Computed values

Calculations on paraelectric LiTaO3 with r2SCAN+rVV10 yield a cell volume per atom of 11 Å3/atom. Measurements on LiTaO3 (R3c) find a volume of 10.57 Å³/atom (293 K, diffraction).
Calculations on Zr2Ta2NbCo (C2/m) (+2% [001] uniaxial strain) with r²SCAN yield a cell volume per atom of 19 Å3/atom.
Calculations on RbAgPdCl6 (P312) with r2SCAN+rVV10 yield a cell volume per atom of 29 Å3/atom.
With r2SCAN+SOC, we obtain for CsRb3Ca4As2Sb2 (I4mm) a cell volume per atom of 39 Å3/atom.
Calculations on NaAl5Ti2O12 (Pbam) with HSE06 yield a cell volume per atom of 10 Å3/atom. When NaAl5Ti2O12 (Pbam) is measured, the volume is 10.28 Å³/atom (diffraction).
With HSE06, we obtain for MgCd6S7 (R3m) (+0.75% biaxial strain in the (0001) plane) a cell volume per atom of 25 Å3/atom.
Calculations on Sr2CoO4 (C2/m) with r2SCAN+U yield a cell volume per atom of 13 Å3/atom.
With r²SCAN, we obtain for Ba2TaN3 (Cmce) a cell volume per atom of 20 Å3/atom.
Calculations on CePd2Ge2 (I4/mmm) with r²SCAN yield a cell volume per atom of 19 Å3/atom.
Calculations on CaAc2ZrO6 (P21/c) with r²SCAN yield a cell volume per atom of 15 Å3/atom.
Calculations on Sc3Sb2Te (P-3m1) with GGA-PBEsol yield a cell volume per atom of 24 Å3/atom.
With HSE06, we obtain for Mg2PbHg4Se7 (R3m) (P = 4 GPa) a cell volume per atom of 28 Å3/atom.